First-principles data

LiZr₃N₄ [Pm-3m] was studied in DFT-r2SCAN, where its r2SCAN electron-phonon resistivity at 300 K in the lowest-resistivity direction equals 20.62 μΩ-cm, its maximum-to-minimum directional resistivity ratio from the r²SCAN functional equals 1.00, its ρph(77 K) from Ziman's formula with r2SCAN equals 1.28 μΩ-cm, its phonon-limited TCR at 300 K equals 0.478 % per K, its Drude mean free time of electrons at 300 K from the r2SCAN functional equals 9.3 fs and its intraband plasma energy at the r2SCAN level equals 5.06 eV.
Within DFT-r2SCAN, a (001) slab of Cs₂GaH₃P₄O₁₄ [P2₁/c] (top layer O, then H) is found to have a surface formation energy of 0.26 J m-2.
Within DFT-r2SCAN, Nd₅Ru₁₉P₁₂ [P-62m] is found to have a worst-axis ρ0λ of 75.7 ×10⁻¹⁶ Ω m².
ScZrNiRu [F-43m] was studied in DFT-r2SCAN, where its Drude plasma frequency equals 4.11 eV, its RMS Fermi velocity equals 4.23 ×10⁵ m/s and its product of resistivity and mean free path equals 12.9 ×10⁻¹⁶ Ω m².
Within DFT-r2SCAN, Sr₂ScTeO₆ [R-3] is found to have an electric field gradient Vzz at Sr of 4.49 ×10²¹ V/m², an EFG asymmetry parameter η at the Sr site of 0.00, a Sr NQCC (absolute value) of 33.1 MHz, a highest-frequency Sr NQR line of 5.52 MHz, an electric field gradient Vzz at Sc of 0.85 ×10²¹ V/m² and an EFG asymmetry parameter η at the Sc site of 0.00.
CaZr(BO3)2 [R-3] was studied in DFT-r2SCAN, where its atomic volume equals 11.3 Å^3/atom.
Al₅P₂AsSb₂ [R3m] (-3% biaxial strain in (0001), no Poisson relaxation) was studied in DFT-HSE06, where its calculated direct band gap equals 1.313 eV, its strain energy per atom equals 25.27 meV per atom and its mean in-plane stress σ∥ (positive = tensile) equals -5.869 GPa.
NOF [P212121] was studied in HSE06+D3(BJ) (remark: doubtful: it relaxed to a cell whose proportions differ from the given one's by over 8%), where its atomic volume equals 16.5 Å^3/atom.
NiCu₄ [I4/m] (biaxially strained by +1.2% in the (001) plane) was studied in EAM (force field) (remark: without LO-TO splitting), where its highest optical phonon frequency at Γ equals 237 cm^-1.
A film, in (110) orientation, of PbO₂ (roughly 9 Å in thickness, outermost O sites occupied by S) was studied in DFT-PBEsol, where its avg. NN distance rNN equals 2.142 Å, its thickness excluding van der Waals radii equals 9.774 Å and its nearest-neighbour distance from a substitution site to the rest of the slab equals 2.446 Å.
Ag₂Au₆Zn [P4₂/mnm] was studied in DFT-r2SCAN, where its Ag-4d N(EF) per eV per Ag atom equals 0.053, its Au-5d N(EF) per eV per Au atom equals 0.081 and its Zn-3d N(EF) per eV per Zn atom equals 0.004.
Within PET-OMat-S+D3(BJ) (machine-learned potential), InGaSe₂ [P3m1] ([11-20]–[0001] shear strain: +3%) (remark: without LO-TO splitting) is found to have a highest optical phonon frequency at Γ of 261 cm^-1.
Within DFT-PBEsol, Cu substituting for Pd (site 2 of 3) in Zr3Pd4 [R-3] (1 in 16) is found to have an electronic density of states near the Fermi level (within about 0.4 eV) of 0.789 states/eV per atom.
Ti3MnCu2Al3 [P-62m] was studied in DFT-r2SCAN, where its reflectance (λ = 450 nm) equals 51 %, its reflectance (λ = 550 nm) equals 57 %, its reflectance (λ = 633 nm) equals 62 % and its reflectance (λ = 650 nm) equals 62 %.
Within DFT-r2SCAN, Fe4CoSi [P4/mmm] is found to have a shear modulus G of 102 GPa, an elastic modulus of 261 GPa, a negative ratio of transverse to axial strain of 0.28, a D_calc of 7.70 g/cm³, a bulk modulus of elasticity of 196 GPa and an AU of 0.67.
Within r2SCAN+rVV10, cubic RuSi(100) covered by trigonal GeO₂(10-11) is found to have a shortest distance across the interface of 1.69 Å.
Within DFT-PBEsol, Cu₂CdSiS₂Te₂ [C2] is found to have a bulk modulus K of 69 GPa.
Within DFT-r2SCAN, Mg3HgO4 [Cmmm] (at 300 K) is found to have a median mean free path of heat-carrying phonons of 3.5 nm, a median group velocity of heat-carrying phonons of 2.9 km/s and a τ_median of heat-conducting phonons of 2.0 ps.
Within DFT-r2SCAN, the (001) surface of MnNi2In4 [P4/mmm] is found to have a surface formation energy of 1.13 J m-2.
Within vdW-DF-cx, C₂H₄N₄ [P2₁/c] is found to have an atomic volume of 10.2 Å^3/atom. In experiments on it, the volume is 8.89 Å³/atom (293 K, diffraction).
Within DFT-HSE06, Sr(SCN)₂ [C2/c] is found to have a calculated lowest direct bandgap of 5.08 eV and a calculated band gap with SOC of 5.01 eV.
Within DFT-r2SCAN, IrV₂S₄ [C2/m] is found to have an Ir-5d N(EF) per eV per Ir atom of 0.36, a V-3d N(EF) per eV per V atom of 0.57 and a S-3p N(EF) per eV per S atom of 0.083.
Within DFT-r2SCAN, MgZn₃Se₄ [P-43m] is found to have an average second-order on-site IFC of Mg atoms of 108 N/m, an average second-order on-site IFC of Zn atoms of 94 N/m and an average second-order on-site IFC of Se atoms of 132 N/m.
BaAuInSn₂ [Imm2] was studied in DFT-r2SCAN, where its electric field gradient Vzz at Ba equals 3.57 ×10²¹ V/m², its EFG asymmetry parameter η at the Ba site equals 0.36, its Ba NQCC (absolute value) equals 20.3 MHz, its highest-frequency Ba NQR line equals 10.4 MHz, its electric field gradient Vzz at In equals 8.52 ×10²¹ V/m² and its EFG asymmetry parameter η at the In site equals 0.70.